r2SCAN, from the Fermi surface predicts that HfGe [Pnma, no. 62] has a mean plasma energy ħω_p of 2.56 eV.
LDA gives AsAt3 [R-3] (at 3 GPa) a minimum optical phonon frequency ω_min at the Γ point (imaginary modes negative) of 39.17 1/cm.
HSE06 gives type-II clathrate Ge a σ/τ (undoped, 900 K) of 0.0026 ×10¹⁸ per Ω m s.
r2SCAN+U and HSE06 gives VMnF5 [C2/c, no. 15] a centre of the most intense infrared absorption band of 544 1/cm, an integrated intensity of the strongest infrared absorption band of 808 km/mol, a sum of infrared (IR) band intensities of 2464 km/mol and a highest infrared-active longitudinal optical mode frequency of 707 1/cm.
HSE06+D3 predicts that CSe2 [Cmce, no. 64] (under an applied pressure of 6 GPa) (remark: without LO-TO splitting) has a highest-frequency Γ mode without LO–TO splitting of 1331 1/cm.
r2SCAN+U gives NiLaO3 [P4/mbm, no. 127] a volume per atom of 11.3 Å^3/atom. When NiLaO3 (R-3c) is measured, the volume is 11.25 Å³/atom (diffraction).
HSE06 + SOC predicts that Cu2InGaSe4 [I-4] has an undoped Seebeck coefficient at 600 K in the density-of-states scattering model of -847 μV K⁻¹ and an undoped Seebeck coefficient at 900 K in the density-of-states scattering model of -555 μV K⁻¹.
r²SCAN predicts that KCs3Te2O8 [P-3m1, no. 164] has a m* of holes parallel to the (001) plane of 19 mₑ and a c-axis hole mass m_h,c of 7.7 mₑ.
r²SCAN gives GaInSrF6 [P312, no. 149] a r2SCAN-calculated gap in the absence of spin-orbit effects of 4.07 eV.
r²SCAN gives ZnMn2Cr [Fm-3m, no. 225] a Cr 3d orbital occupancy per atom of 5.1, an occupied Cr 3d band center relative to the Fermi level of -2.60 eV, a Mn 3d orbital occupancy per atom of 5.7, an occupied Mn 3d band center relative to the Fermi level of -3.13 eV, a Zn 3d orbital occupancy per atom of 9.9 and an occupied Zn 3d band center relative to the Fermi level of -7.44 eV.
r²SCAN gives PdNi2Hf2 [P4/mbm, no. 127] an absorption cross section per unit volume of a small sphere in water from 400 to 700 nm of 16 μm²/μm³ and an absorption cross section per unit volume of a small sphere in water from 700 to 1350 nm of 5.5 μm²/μm³.
r²SCAN predicts that Mg3Te2Se [Immm] has a minimum optical phonon frequency ω_min at the Γ point (imaginary modes negative) of 48.31 1/cm.
r2SCAN+rVV10 predicts that SiSeS [P21/c] has an rms displacement u_rms of Si along [100] at T = 298 K of 0.154 angstrom, a r.m.s. amplitude of vibration of silicon parallel to the b axis at 298 K of 0.136 angstrom, a u_rms,∥c(Si, 298 K) of 0.112 angstrom, an rms displacement u_rms of Se along [100] at T = 298 K of 0.174 angstrom, a r.m.s. amplitude of vibration of selenium parallel to the b axis at 298 K of 0.150 angstrom and a u_rms,∥c(Se, 298 K) of 0.116 angstrom.
HSE06+D3 gives Ga2PtTe4 [I4/m, no. 87] a volume per atom of 26.8 Å^3/atom.
r²SCAN gives TlP5 [Pmc21, no. 26] a ΔE_hull of 0.0 meV atom⁻¹, a cohesive energy of the solid of 3.23 eV per atom, a density of 4.18 g cm⁻³ and a formation energy E_f calculated with spin–orbit coupling (SOC) of -0.041 eV per atom.
r²SCAN predicts that Y2PdAl8 [P4/mmm] has a shear modulus of 68.3 GPa, a Young's modulus E of 164 GPa, a Poisson's coefficient ν of 0.20, a density of 4.07 g cm⁻³, a bulk modulus B of 89.9 GPa and an elastic anisotropy (universal index) of 0.07.
r2SCAN+U gives Mo5SnO8 [P21/c, no. 14] an O 2p orbital occupancy per atom of 4.9 and an occupied O 2p band center relative to the valence band maximum of -4.35 eV.
r2SCAN+rVV10 with HSE06 band edges gives ZnSnP2(110) deposited on CuInSe2(110) (remark: not checked against measurements) a valence band step from CuInSe2 to ZnSnP2 of -0.09 eV and a conduction band step from CuInSe2 to ZnSnP2 of 0.89 eV.
r2SCAN+D3(BJ)-ATM predicts that a neutral strontium monovacancy (V(Sr)) in SnSrO3 [P21/m, no. 11] (supercell size: 30 atoms) has a calculated largest gap near E_F of 2.079 eV and a calculated energy gap between occupied and unoccupied states of 0.129 eV. In the lab, undoped SnSrO3 (perovskite, Pnma) shows an optical gap of 4.06 eV.
r²SCAN gives Ce5Si3 [P63/mcm, no. 193] a volume per atom of 27.4 Å^3/atom.
PBEsol gives Zn2SiGeP3Sb [P1, no. 1] a polycrystalline longitudinal sound velocity of 5.580 km s⁻¹, a transverse wave speed c_T in a polycrystalline solid of 3.208 km s⁻¹ and an elastic Debye temperature θ_D of 384.3 K.
HSE06 + SOC predicts that Sn2Cd2Sb3As [C2, no. 5] has a Seebeck coefficient α without doping (third most conductive axis, T = 300 K) of -104 μV K⁻¹, a Seebeck coefficient α without doping (third most conductive axis, T = 600 K) of -83 μV K⁻¹ and a Seebeck coefficient α without doping (third most conductive axis, T = 900 K) of -78 μV K⁻¹.
r²SCAN predicts that the (110) surface of Ca2GeSiN4 [I-42m] has a specific surface energy of 0.41 J/m^2.
r2SCAN+rVV10 gives La2Cs3Br9 [R-3c, no. 167] a formation energy from the elements of -2.19 eV per atom.